Computed values

With r²SCAN+rVV10, we obtain for Ca2Li2CsBr7 (#139) a mean Bader basin volume (Cs) of 41.6 Å³, a mean Bader basin volume (Li) of 4.1 Å³, a mean Bader basin volume (Ca) of 13.1 Å³ and a mean Bader basin volume (Br) of 40.3 Å³.
Calculations on Al2Pt2MgSr (#164) with DFT (r2SCAN) yield an interband ε2 (3 eV) of 13 and an interband ε2 (5 eV) of 4.9.
Calculations on GdSbTe3 (#160) with hybrid DFT (HSE06) yield a calculated least direct gap of 1.10 eV and a calculated band gap with spin-orbit coupling of 0.61 eV.
With DD-r²SCANH, we obtain for carbon diselenide (CSe2) (#166) a calculated band gap of 4.43 eV.
Calculations on Ti6CuP2 (P-62m) with DFT (r2SCAN) yield a lowest optical phonon at the zone centre (negative if imaginary) of 157.6 cm⁻¹.
With r²SCAN+rVV10, we obtain for RbTbCdTe3 (Cmcm) a mean phonon frequency (Rb) of 65 cm-1, a mean phonon frequency (Tb) of 88 cm-1, a mean phonon frequency (Cd) of 101 cm-1 and a mean phonon frequency (Te) of 97 cm-1.
Calculations on the (20-1) facet of Ba2UO10P2 (#12) (outermost layer Ba, subsurface O, from the bulk band edges) with DFT (r2SCAN) yield a surface ionization energy of 5.64 eV.
With DFT (r2SCAN), we obtain for the (100) facet of RuSeS (#198) (outermost layer SeS, subsurface Ru) a surface energy of 1.14 J/m².
With DFT (r2SCAN), we obtain for Ru2PdCsO8 (#12) an energy above hull of 87 meV/atom, a cohesive energy of 4.30 eV/atom and a density of 4.67 g/cm³.
With SCAN, we obtain for Ti2NbC2N (#156) a density of states within about 0.2 eV of the Fermi level of 0.318 states/eV per atom.
Calculations on scandium pyrogermanate (Sc2Ge2O7) (#227) with DFT (r2SCAN) yield a volume of 10.1 Å³ per atom.
Calculations on Al6NP2As3 (P3m1) with DFT (r2SCAN) yield a volume of 19.9 Å³ per atom.
Calculations on melt-quenched amorphous SnO2-ZnO (43 mol% ZnO, balance SnO2) with r²SCAN+rVV10 (remark: a learned potential made the glass) yield a Cahill-Pohl minimum thermal conductivity at 300 K of 0.99 W/(m K), a Cahill-Pohl minimum thermal conductivity at high temperature of 1.1 W/(m K), a longitudinal speed of sound of 5.42 km/s and a transverse speed of sound of 2.68 km/s.
Calculations on melt-quenched amorphous B2O3-SiO2 (molar ratio 37:63) with r²SCAN+rVV10 (remark: a learned potential made the glass) yield a harmonic heat capacity (100 K) of 0.306 J/(g K), a harmonic heat capacity (150 K) of 0.454 J/(g K), a harmonic heat capacity (200 K) of 0.584 J/(g K), a harmonic heat capacity (250 K) of 0.699 J/(g K), a harmonic heat capacity (300 K) of 0.800 J/(g K) and a harmonic heat capacity (400 K) of 0.962 J/(g K).
Calculations on SnTi3O (#63) with DFT (r2SCAN) yield a unscreened plasma energy of free electrons of 3.25 eV, a least unscreened plasma energy over polarisations of 2.51 eV, a lowest plasmon of 16.14 eV, a plasmonic quality −ε1/ε2 at 633 nm of 0.04, a sunlight absorbed by an opaque piece of 43 % and a daylight through a 10 nm film of 26 %.
With DFT (r2SCAN), we obtain for CaBa4Ge (#123) a density of 3.68 g/cm³, a cohesive energy of 2.70 eV/atom and a states at Fermi level of 0.58 per eV per atom.
With DFT (r2SCAN), we obtain for V2GdLa2N6 (#139) a volume of 13.3 Å³ per atom.
Calculations on EuB2O4Cl (#2) with DFT (r2SCAN) yield a mean electron effective mass of 35.00 electron masses.
Calculations on PtLa3Ge2 (#62) with DFT (r2SCAN) yield a calculated band gap with spin-orbit coupling of 0.00 eV.
Calculations on cubic BaO(100) on P-AuBr(001) with r²SCAN+rVV10 yield a work of separation of 0.330 J/m², a shortest distance across of 3.14 Å and an interface dipole of -1.00 eV.
With r²SCAN+rVV10 with HSE06 band edges, we obtain for P63mc ZnO(10-10) on P41212 SiO2(001) a valence offset (film less substrate) of 2.00 eV and a conduction offset (film less substrate) of -3.03 eV.
Calculations on the Ba self-interstitial in barium titanate (BaTiO3) (#20) with r²SCAN with HSE06 band edges yield a unpaired electrons (charge +2) of 0.00 and a unpaired electrons (charge +1) of 1.
With DFT (r2SCAN), we obtain for stibiocolumbite (NbSbO4) a highest phonon frequency of 908 cm-1, a highest longitudinal phonon frequency at gamma of 908 cm-1, a mean phonon frequency of 345 cm-1, a Debye temperature of the mean phonon frequency of 662 K, a widest phonon gap of 42 cm-1 and a zero point energy of 64.1 meV/atom.
Calculations on delta1-lithium zinc phosphate with DFT (r2SCAN) yield an electron Frohlich coupling of 2.19, an electron polaron binding of 158 meV, an electron polaron mass of 0.82 m_e, a hole Frohlich coupling of 5.85 and a mean longitudinal polar phonon of 70 meV.
With DFT (r2SCAN), we obtain for kuksite (Pb3Zn3TeO14P2) (remark: signs depend on the cell's orientation) an electrons' part of the Pockels coefficient (r11) of 1.13 pm/V and an electrons' part of the Pockels coefficient (r41) of 0.00 pm/V.
With DFT (r2SCAN), we obtain for CuS (P63mc) a unscreened plasma energy of free electrons of 5.06 eV, a lowest plasmon of 2.46 eV, a width of clear window above plasmon of 0.05 eV, a plasmonic quality −ε1/ε2 at 633 nm of 4.8, a sunlight absorbed by an opaque piece of 31 % and a daylight through a 10 nm film of 88 %. Measurements on CuS (P63/mmc) find a plasma energy of 4.02 eV (nanostructure, Drude fit).
Calculations on Rh5Fe2Mo (#139) with r²SCAN with spin–orbit coupling yield a magnetic anisotropy constant of -1.13 MJ/m³ and a magnetic anisotropy energy of -0.38 meV per magnetic atom.
With r²SCAN with spin–orbit coupling, we obtain for holes in rock-salt KCl (Fm-3m) a highest power factor over relaxation time (300 K) of 13 ×10¹⁰ W/(m K² s), a highest power factor over relaxation time (600 K) of 32 ×10¹⁰ W/(m K² s) and a highest power factor over relaxation time (900 K) of 39 ×10¹⁰ W/(m K² s).
With DFT (r2SCAN), we obtain for FeMg14Sb (#187) a net magnetic moment of 0.18 μB per atom.
Calculations on Mg5SrSeS5 (#1) with PET-OMAD-S (machine-learned potential) yield a bulk modulus of 67 GPa.
Calculations on potassium tetraselenoantimonate (K3SbSe4) (#161) with hybrid DFT (HSE06) yield a calculated least direct gap of 2.39 eV.
Calculations on Fe3Ca2O8 (#2) with r²SCAN+U yield an energy above hull of 40 meV/atom and a density of 3.97 g/cm³.